Calculated properties

stannite Cu2HgGeTe4 (I-42m); r2SCAN+rVV10; ρ_calc 6.71 g/cm^3; formation energy ΔEcp relative to the most competing phases 1 meV per atom; E_coh per atom 3.01 eV/atom [measured: density 6.743 g/cm³ (tetragonal, calculated from X-ray cell)]
Li4Pd2HF (P-3m1); r2SCAN; total magnetic moment per atom 0.00 μ_B/atom
Ta2O3(SeO4)2 (R-3m); r2SCAN+rVV10; V/N 14.2 Å³ per atom
zinc-blende aluminium arsenide (F-43m), uniaxial strain ∥ [001]: +4.5%; LAK (remark: without LO-TO splitting); ω_max(Γ) 356 cm-1 [measured: unstrained AlAs (zinc blende, F-43m): highest zone-centre phonon 363 cm⁻¹ (Raman)]
Ba2TiSiO6 (Cm); r2SCAN+rVV10; formation energy ΔEcp relative to the most competing phases 100 meV per atom
MgZnO2 (R-3m), uniaxial strain ∥ [1-100]: +1.6%; HSE06@PBE; computed bandgap energy 4.38 eV [measured: Mg0.5Zn0.5O (alloy): band gap 4.5 eV (film, metastable solid solution)]
La2ZnSb4 (P-4m2); r2SCAN+rVV10, from the Fermi surface; average plasma frequency ωp 4.43 eV
body-centered cubic columbium; r2SCAN; B0 176 GPa [measured: bulk modulus 170.2 GPa (300 K)]
rock-salt calcium monoselenide (Fm-3m), under biaxial strain of +1.2% in the (001) plane; PBE+D3; ΔE vs. the undeformed cell 2.693 meV per atom; mean biaxial stress (tension positive) 1.400 GPa
barium tritelluride (P-42_1m); HSE06; computed minimum direct band gap 1.60 eV
U2BiSb (R-3m); r2SCAN+rVV10; heat of formation -0.51 eV/atom
MoReS4 (Pm), 2D form, 2L; PBE+D3(BJ); cleaving energy 0.59 J/m^2
calcium silicon nitride (Pna2_1), gap: HSE06, wavelength: 589, thickness: 500; r2SCAN+rVV10 with independent particles and HSE06's gap, at long wavelengths; n(0) (IPA) 2.06; long-wavelength birefringence in the independent-particle approximation 0.016
WSb2O7 (Pc); r2SCAN; total magnetic moment per atom 0.00 μ_B/atom
MgCu3Al4Sn (I-4m2); r2SCAN; ρ_calc 4.78 g/cm^3; formation energy ΔEcp relative to the most competing phases 64 meV per atom; E_coh per atom 3.60 eV/atom; N(EF) 0.28 per eV per atom
dipotassium selenide (Fm-3m), at the lattice parameters of K2S; LDA; computed bandgap energy 2.30 eV